DFT results

HSEsol gives monoclinic Ta2NbVO10 (No. 6) (+1.5% [001] uniaxial strain, lateral dimensions fixed) a computed smallest valence-to-conduction band gap at the same k-point of 3.053 eV.
PET-MAD-S 1.6 (machine-learned potential) gives trigonal ordered AlP0.5Sb0.5 (No. 156) (pressurized to 2 GPa) an average volume per atom of 24 Å³ per atom.
PBEsol+DMFT at 600 K with a fixed double counting, paramagnetic gives orthorhombic Sr3Fe2AlO8 (No. 47) (double counting: fixed, kelvin: 600) a paramagnetic DMFT band gap of 0.0 eV, a largest screened local moment along one axis from paramagnetic DMFT of 3.6 μ_B and a largest equal-time local moment ⟨m_z²⟩^(1/2) from dynamical mean-field theory (DMFT) of 3.75 μ_B.
r²SCAN gives A15 Nb3Ga (Pm-3n) an average volume per atom of 17 Å³ per atom. As measured, Nb3Ga (Pm-3n) has a volume of 17.21 Å³/atom (diffraction).
r²SCAN gives tetragonal MnFe2 (No. 139) a computed energy band gap of 0.0 eV.
HSE06 gives tetragonal Cs2Al[B(OH)4](OH)4 (No. 81) a computed energy band gap of 6.5 eV.
r²SCAN gives tetragonal AuThN (No. 129) a volumetric mass density of 11.82 g/cc, a decomposition energy (negative if stable) of 10 meV per atom, an atomisation energy per atom of 6.13 eV/atom and a DOS at the Fermi level of 0.21 per eV per atom.
r²SCAN+rVV10 gives orthorhombic Zn3F7 (No. 47) a lowest zone-centre optical mode frequency of 41 1/cm and a frequency of the highest optical mode at q = 0 neglecting LO–TO splitting of 622 1/cm.